First-principles data

monoclinic BaAsSe3 [P2_1/c, No. 14] / r2SCAN+rVV10 / ΔHf -1.1 eV atom⁻¹
cubic strontium titanium trioxide [Pm-3m, No. 221] / r2SCANh / ΔHf -3.5 eV atom⁻¹ [observed: formation enthalpy -1671 kJ/mol, or -3.463 eV/atom (298 K, Kubaschewski's thermochemical tables)]
cubic Laves phase Ir2Y / MS2 / ΔHf -0.8 eV atom⁻¹ [observed: formation enthalpy -178 kJ/mol, or -0.616 eV per atom (by direct-synthesis calorimetry)]
TmYAg2Te4 [Cmm2] / r2SCAN+rVV10 / ΔHf -1.1 eV atom⁻¹
monoclinic CaAlSiN3 (calcium aluminum silicon nitride) [Cc, No. 9] / r2SCANh / ΔHf -1.5 eV atom⁻¹
hexagonal Ti3SiC4 [P-6m2, No. 187] / r2SCAN+rVV10 / ΔHf 0.1 eV atom⁻¹
trigonal ZnSiF6 (zinc fluosilicate) [P-31c, No. 163] / r²SCAN / ΔHf -3.1 eV atom⁻¹
WMoO6 [R3m] / r²SCAN / ΔHf -2.2 eV atom⁻¹
monoclinic PuU2Rb3Te6 [C2/m, No. 12] / r2SCAN+rVV10 / ΔHf -1.3 eV atom⁻¹
tetragonal SnPd2BaSe4 [I-42m, No. 121] / r2SCAN+rVV10 / ΔHf -0.8 eV atom⁻¹
orthorhombic UK2Br5 [Pnma, No. 62] / r2SCAN+U / ΔHf -1.9 eV atom⁻¹
NH4CuWSe4 [P1] / r2SCAN+rVV10 / ΔHf -0.4 eV atom⁻¹
YNi2F7 [I4122] / r2SCAN+U / ΔHf -2.9 eV atom⁻¹
orthorhombic SbAsS3 [Pmn2_1, No. 31] / rVV10 / ΔHf -0.3 eV atom⁻¹
Hf3B3N [R-3m] / r²SCAN / ΔHf -1.2 eV atom⁻¹
cubic ZrBa6O8 [Fm-3m, No. 225] / HSE06 / ΔHf -2.9 eV atom⁻¹
TiCuIn2 [P4/mmm] / r²SCAN / ΔHf -0.1 eV atom⁻¹
Ni2AgS4 [Fd-3m] / r²SCAN / ΔHf -0.3 eV atom⁻¹
triclinic Rb2SiTe2S [P-1, No. 2] / r2SCAN+rVV10 / ΔHf -1.0 eV atom⁻¹
tetragonal NiPt2La [P4/mmm, No. 123] / r²SCAN / ΔHf -0.6 eV atom⁻¹
tetragonal Zn17Cd3O20 [P-4, No. 81] / HSE06 / ΔHf -1.4 eV atom⁻¹
tetragonal SnMgCs2P2 [P-4m2, No. 115] / GGA-PBEsol / ΔHf -0.4 eV atom⁻¹
cubic Mo3Li3Na4O12Cl [P-43n, No. 218] / r²SCAN / ΔHf -2.2 eV atom⁻¹
trigonal Sc3GeS2 [P-3m1, No. 164] / r²SCAN / ΔHf -1.7 eV atom⁻¹
tetragonal Co5TiSc4 [P4/mmm, No. 123] / r²SCAN / ΔHf -0.3 eV atom⁻¹
monoclinic PaCaCs2S4 [P2/m, No. 10] / r2SCAN+rVV10 / ΔHf -1.9 eV atom⁻¹
V3FeMn2Ge2N2 [Fmm2] / GGA-PBEsol (remark: doubtful) / ΔHf -0.6 eV atom⁻¹
Bi2CoO3(SO4) [Pbcm] / r2SCAN+U+rVV10 / ΔHf -1.5 eV atom⁻¹
monoclinic ThAgLiK2O4 [Cm, No. 8] / MACE-MPA-0 (machine-learned potential) / ΔHf -2.1 eV atom⁻¹
K2YNpS4 [P2/m] / r2SCAN+rVV10 / ΔHf -2.0 eV atom⁻¹
Hf2SSe3 [Pm] / r2SCAN+rVV10 / ΔHf -1.6 eV atom⁻¹
orthorhombic AlGaIrCa [Cmc2_1, No. 36] / r²SCAN / ΔHf -0.7 eV atom⁻¹